DFT results

ZnLaKS3 in Pnma, orthorhombic by r²SCAN shifted to the HSE06 gap -> refractive index at long wavelengths 2.26, electronic permittivity 5.11, refractive index at 589 nm 2.37, birefringence at long wavelengths 0.045, birefringence at 589 nm 0.047, Abbe number 15
HgAsF6Cl in C2, monoclinic by r²SCAN shifted to the HSE06 gap -> refractive index at long wavelengths 1.65, electronic permittivity 2.71, refractive index at 589 nm 1.68, birefringence at long wavelengths 0.296, birefringence at 589 nm 0.352, Abbe number 23
FrAtBr2 in R-3m, rhombohedral by r²SCAN+rVV10 shifted to the HSE06 gap -> refractive index at long wavelengths 2.05, electronic permittivity 4.20, refractive index at 589 nm 2.16, birefringence at long wavelengths 0.697, birefringence at 589 nm 0.863, onset of direct absorption at 1 per μm 3.03 eV
PtF5 (platinum(V) fluoride) in C2/c, monoclinic by r²SCAN+rVV10 shifted to the HSE06 gap -> refractive index at long wavelengths 2.11, electronic permittivity 4.44, refractive index at 589 nm 2.63, birefringence at long wavelengths 0.130, birefringence at 589 nm 0.184, onset of direct absorption at 1 per μm 2.11 eV
SnHgSe in R3m, rhombohedral by r²SCAN+rVV10 shifted to the HSE06 gap -> refractive index at long wavelengths 2.90, electronic permittivity 8.41, refractive index at 589 nm 3.92, birefringence at long wavelengths 0.031, birefringence at 589 nm 0.388, onset of direct absorption at 1 per μm 1.85 eV
Bi2Ca2Ra2S in I4/mmm, tetragonal by r²SCAN shifted to the HSE06 gap + spin-orbit coupling -> refractive index at long wavelengths 3.23, electronic permittivity 10.4, refractive index at 589 nm 3.84, birefringence at long wavelengths 0.249, birefringence at 589 nm 0.530, onset of direct absorption at 1 per μm 0.57 eV
HgPSeS2 in P-1, triclinic by r²SCAN+rVV10 shifted to the HSE06 gap -> refractive index at long wavelengths 2.61, electronic permittivity 6.83, refractive index at 589 nm 2.83, birefringence at long wavelengths 0.445, birefringence at 589 nm 0.535, onset of direct absorption at 1 per μm 2.72 eV
BiRa2At in R-3m, rhombohedral by r²SCAN shifted to the HSE06 gap + spin-orbit coupling -> refractive index at long wavelengths 2.78, electronic permittivity 7.75, refractive index at 589 nm 2.84, birefringence at long wavelengths 0.075, birefringence at 589 nm 0.512, onset of direct absorption at 1 per μm 0.87 eV
BaTeF in C2/m, monoclinic by r²SCAN+rVV10 shifted to the HSE06 gap -> refractive index at long wavelengths 2.18, electronic permittivity 4.77, refractive index at 589 nm 2.31, birefringence at long wavelengths 0.302, birefringence at 589 nm 0.353, onset of direct absorption at 1 per μm 2.56 eV
C8H8Br2CoN4 in I4_122, tetragonal by r²SCAN+rVV10 shifted to the HSE06 gap -> refractive index at long wavelengths 1.77, electronic permittivity 3.13, refractive index at 589 nm 1.81, birefringence at long wavelengths 0.008, birefringence at 589 nm 0.009, Abbe number 28
Fe2LaSr3O8 in Amm2, orthorhombic by r²SCAN+U shifted to the HSE06 gap -> refractive index at long wavelengths 2.85, electronic permittivity 8.12, birefringence at long wavelengths 0.939, birefringence at 589 nm 1.506, onset of direct absorption at 1 per μm 1.15 eV
AgSrSeF in P4/nmm, tetragonal by r²SCAN shifted to the HSE06 gap -> refractive index at long wavelengths 2.30, electronic permittivity 5.28, refractive index at 589 nm 2.55, birefringence at long wavelengths 0.012, birefringence at 589 nm 0.176, onset of direct absorption at 1 per μm 2.09 eV
orthorhombic zinc monoantimonide by r²SCAN shifted to the HSE06 gap -> refractive index at long wavelengths 4.42, electronic permittivity 19.6, refractive index at 589 nm 6.19, birefringence at long wavelengths 0.414, birefringence at 589 nm 2.283, onset of direct absorption at 1 per μm 1.06 eV; vs experimental value: refractive index = 4.51 (single crystal, along a, polarised mid-infrared interference fringes)
C10H10HgI2N4 in P-1, triclinic by r²SCAN+rVV10 shifted to the HSE06 gap -> refractive index at long wavelengths 2.05, electronic permittivity 4.19, refractive index at 589 nm 2.32, birefringence at long wavelengths 0.585, birefringence at 589 nm 1.046, onset of direct absorption at 1 per μm 2.44 eV
ZnCdBa2As2F2 in P-4m2, tetragonal by r²SCAN shifted to the HSE06 gap -> refractive index at long wavelengths 2.71, electronic permittivity 7.34, refractive index at 589 nm 3.07, birefringence at long wavelengths 0.227, birefringence at 589 nm 0.407, onset of direct absorption at 1 per μm 2.34 eV
TaLaN3 in C2/m, monoclinic by r²SCAN shifted to the HSE06 gap -> refractive index at long wavelengths 2.71, electronic permittivity 7.36, refractive index at 589 nm 3.04, birefringence at long wavelengths 0.170, birefringence at 589 nm 0.476, onset of direct absorption at 1 per μm 2.03 eV